At the r2SCAN+U level, LiCrO2 (lithium chromium oxide) [Fd-3m] shows a cell volume per atom of 9 Å3/atom. Measurements on LiCrO2 (R-3m) find a volume of 8.76 Å³/atom (diffraction).

According to r2SCAN+rVV10, Sc2(CN2)3 (scandium carbodiimide) [C2/m] has an E_form of -0.8 eV per atom.

According to r²SCAN, Pr4Sc3Rh5O18 [P21] (spin-unpolarized) (remark: 4f levels left out) has a calculated smallest direct band-gap energy Eg,dir of 1.15 eV.

At the HSE06 level, La2MgZrO6 [Fm-3m] shows a calculated smallest direct band-gap energy Eg,dir of 4.24 eV.

According to LDA, NaMnGe [P4/nmm] has a noncollinear stabilization energy relative to the most stable collinear configuration of 43.8 meV per magnetic atom, an energy lowering due to spin noncollinearity with the structure frozen of 43.8 meV per magnetic atom, an energy gain of noncoplanar order over the lowest coplanar or collinear state of 0.0 meV per magnetic atom, an E(trial's own order) − E(lowest order found, collinear or not) of 50.8 meV per magnetic atom, an angle between the nearest non-collinear spins of 106 degrees and a resultant moment per magnetic site with spin orientations relaxed of 0.00 Bohr magnetons.

According to r²SCAN, MnPdP [P-62m] has a ρ of 7.34 g/cc, an energy above the lowest-energy combination of other phases of 18 meV/atom, a cohesive energy per atom of 4.11 eV per atom and a density of states at the Fermi level of 0.30 per eV per atom.

According to PBEsol, CuPt-ordered InGaP2 [R3m] has a bulk elastic modulus of 73 GPa.

At the HSE06 level, Sr3Er4O9 [R3] (remark: 4f levels left out) shows a calculated smallest direct band-gap energy Eg,dir of 5.19 eV.

According to r²SCAN, LuAgIn [P-62m] has an energy above the lowest-energy combination of other phases of -36 meV/atom.

At the AM05 level, Heusler ZrCu2Al [Fm-3m] shows a density of states N(E) averaged over approximately EF ± 0.2 eV of 0.311 states/eV per atom and a Fermi velocity averaged over the Fermi surface of 7.185 10⁵ m/s.

At the r²SCAN level, CsAuSe [Cmcm] shows a ρ of 6.14 g/cc, an energy above the lowest-energy combination of other phases of -29 meV/atom and a cohesive energy per atom of 3.10 eV per atom.

At the rev-vdW-DF2 level, MgGa2Bi2Se [P63/mmc] shows an E_form of -0.2 eV per atom.